Q: What does r2SCAN+U give for CoGa(BO3)2 (space group R-3)?
A: The rms thermal displacement of O atoms parallel to c at 298 K is 0.070 angstrom and the r.m.s. amplitude of thermal vibration of O transverse to the c-axis at T = 298 K is 0.057 angstrom.

Q: What does r2SCAN+U give for the (110) surface of manganese titanium fluoride (MnTiF6) (space group Fm-3m) (outermost layer 2 F, subsurface MnTiF2)?
A: The sphere-integrated magnetic moment of the topmost manganese atoms is 4.10 μB.

Task: estimate the r2SCAN meta-GGA result for intermetallic MnFe4Co2Pt (space group I4/mmm) (at the lattice parameters of MnFe4Co2Ni).
Answer: net magnetization 2.33 μB/atom

Task: estimate the r2SCAN+rVV10 result for Ba3B2N4 (space group P212121).
Answer: cell volume per atom 19.1 Å^3/atom
Measurements on it find a volume of 19.25 Å³/atom (diffraction).